Calculated properties

Calculations on YBiIrSe5 (space group P21/m, #11) with r2SCAN+rVV10 yield a volume per atom of 25.4 Å³/atom.
With DFT-r2SCAN, we obtain for Y6ScIn3 (space group P21/m) a volume per atom of 28.7 Å³/atom.
With r2SCAN+rVV10, we obtain for Ta3Ir3Bi2 (space group Cm, #8) a volume per atom of 20.7 Å³/atom.
With DFT-r2SCAN, we obtain for Ti4PdZn3 (space group Pmma, #51) a volume per atom of 15.4 Å³/atom.
With PET-MAD-S 1.6 (machine-learned potential), we obtain for BaCd2N2 (space group P-3m1, #164) a volume per atom of 18.0 Å³/atom.
Calculations on Sr2TmMoO6 (space group C2/m, #12) with r2SCAN+U yield a volume per atom of 13.7 Å³/atom.
With DFT-PBEsol, we obtain for Ba2AgCu (space group R3m) a volume per atom of 36.5 Å³/atom.
Calculations on Si7C (space group P-43m) with DFT-r2SCAN yield a volume per atom of 17.3 Å³/atom.
Calculations on CaVNO2 (space group I4/mcm, #140) with DFT-r2SCAN yield a volume per atom of 10.7 Å³/atom.
Calculations on Ba4ZnBi4 (space group P42/nmc, #137) with r2SCAN+rVV10 yield a volume per atom of 40.9 Å³/atom.
With r2SCAN+rVV10, we obtain for Cd17Br32 (space group R-3, #148) a volume per atom of 27.4 Å³/atom.
When CoPt3 (Pm-3m) is measured, the volume is 14.06 Å³/atom (diffraction). With DFT-r2SCAN, we obtain for CoPt3 (space group Pmmm, #47) a volume per atom of 14.4 Å³/atom.
Calculations on K2MnH6 (space group Fm-3m, #225) with DFT-PBEsol yield a volume per atom of 14.6 Å³/atom.
With r2SCAN+U+rVV10, we obtain for K3Ag2MnCl9 (space group P-3m1, #164) a volume per atom of 25.1 Å³/atom.
With DFT-HSE06, we obtain for TmBiO3 (space group C2/c) a volume per atom of 15.7 Å³/atom.
With DFT-r2SCAN, we obtain for NaAg2Bi3S6 (space group C2/m) a volume per atom of 22.8 Å³/atom.
With DFT-r2SCAN, we obtain for Cu2CdGeSeS3 (space group P1) (P1 order with 50% unlike pairs) a volume per atom of 20.6 Å³/atom.
With DFT-HSE06, we obtain for Hf2ON2 (space group P1) a volume per atom of 12.7 Å³/atom.
With DFT-r2SCAN, we obtain for Nb4AlC2 (space group Cmcm) a volume per atom of 14.0 Å³/atom.
With DFT-r2SCAN, we obtain for Y5Sn4 (space group Cmce, #64) a volume per atom of 28.7 Å³/atom.
Calculations on SrFe4O7 (space group P-31c, #163) with r2SCAN+U yield a volume per atom of 12.9 Å³/atom.
Calculations on Cs2O8IBr (space group I-4m2, #119) with DFT-PBEsol yield a volume per atom of 21.1 Å³/atom.
Calculations on Nb2V4C3S3 (space group C2/c, #15) with DFT-r2SCAN yield a volume per atom of 12.3 Å³/atom.
Calculations on LaCe2MoN5 (space group I4/mcm, #140) with DFT-r2SCAN yield a volume per atom of 14.9 Å³/atom.